| Crystal | Space group | System | Theory | Lattice thermal conductivity along [001] at 300 K obtained by solving the BTE with r2SCAN force constants [W/m·K] | measured |
|---|---|---|---|---|---|
| CaDyLuTa₂WN₆ | C222₁, No. 20 | temperature: 300 | r2SCAN | 20.92 | - |
| Ag₂MgSiTe₄ | I4̄, No. 82 | temperature: 300 | r2SCAN+rVV10 | 0.81 | - |
| Zn₂Al₂S₅ | C2, No. 5 | temperature: 300 | r2SCAN | 9.29 | - |
| cubic spinel Zn2GeO4 | Fd-3m | temperature: 300 | r2SCAN | 11.00 | - |
| AlAs (aluminium arsenide) | P6₃mc, No. 186 | temperature: 300 | r2SCAN | 68.09 | AlAs (F-43m): thermal conductivity = 98 W/(m K) (300 K) |
| Ca₂Ge₃O₈ | R3̄m, No. 166 | temperature: 300 | r2SCAN | 12.29 | - |
| CdGe₇Te₈ | R3m, No. 160 | temperature: 300 | r2SCAN+rVV10 | 0.94 | - |